Computed values

hexagonal magnesium boron nitride; DFT-r2SCAN; average volume per atom: 12 A^3/atom [measured: volume = 12.46 Å³/atom (diffraction)]
CoBe8Ga (space group R-3m); DFT-r2SCAN; average volume per atom: 9 A^3/atom
Cd1 Ni1 Pd2 Rh2 Zn4 (space group P4/mmm); DFT-r2SCAN; average volume per atom: 14 A^3/atom
Co1 Rh2 Sc6 (space group Fmmm); DFT-r2SCAN; average volume per atom: 20 A^3/atom
H2 K2 Te1 (space group C2/c); DFT-HSE06; average volume per atom: 28 A^3/atom
Ag1 Mo1 O6 Ti1 (space group P1); DFT-r2SCAN; average volume per atom: 12 A^3/atom
Au1 Ga2 Pd2 (space group P4/mbm); DFT-PBEsol; average volume per atom: 15 A^3/atom
Au1 N2 Sb1 Ti4 (space group P-6m2); DFT-r2SCAN; average volume per atom: 14 A^3/atom
Mg1 P2 Pt7 Sn2 (space group I4/mmm); DFT-r2SCAN; average volume per atom: 18 A^3/atom
GdSc3O6 (space group P21/c); DFT-r2SCAN; average volume per atom: 12 A^3/atom
La2Ni2Zn (space group Immm); DFT-r2SCAN; average volume per atom: 20 A^3/atom
ordered Cd$_{0.5}$Hg$_{0.5}$S$_{0.25}$Se$_{0.25}$Te$_{0.5}$ (space group Cmm2); PET-OMAD-S (machine-learned potential); average volume per atom: 30 A^3/atom
N1 Ni3 Pt1 (space group Pm-3m); MACE-MPA-0 (machine-learned potential); average volume per atom: 11 A^3/atom
Cu1 La1 S2 (space group Pmma); MACE-MPA-0 (machine-learned potential); average volume per atom: 25 A^3/atom [measured: Cu1 La1 S2 (P21/c): volume = 20.86 Å³/atom (diffraction)]
TaPd8Al2 (space group C2/m); DFT-r2SCAN; average volume per atom: 15 A^3/atom
yttrium oxyiodide (space group P4/nmm); r²SCAN+rVV10; average volume per atom: 24 A^3/atom
ordered Sc$_{0.5}$In$_{0.5}$BN$_{2}$ (space group P4/mmm); DFT-r2SCAN; average volume per atom: 10 A^3/atom
SrSbO2Br (space group Cmcm); DFT-r2SCAN; average volume per atom: 20 A^3/atom
calcium thioaluminate (space group I4/m); PET-MAD-S 1.6 (machine-learned potential); average volume per atom: 24 A^3/atom
Au2 Pd7 Y3 (space group P4/mmm); r²SCAN+rVV10; average volume per atom: 17 A^3/atom
Bi2Te3 (space group Fd-3m); r²SCAN+rVV10; average volume per atom: 46 A^3/atom [measured: Bi2Te3 (R-3m): volume = 33.95 Å³/atom (diffraction)]
Cu2 Hg1 Zr1 (space group Fm-3m); DFT-r2SCAN; average volume per atom: 16 A^3/atom
Ni1 O6 Ta1 Ti1 (space group P4$_{2}$nm); r²SCAN+U; average volume per atom: 11 A^3/atom
cadmium antimonide (space group Pbca); DFT-PBEsol; average volume per atom: 28 A^3/atom [measured: volume = 28.46 Å³/atom (diffraction)]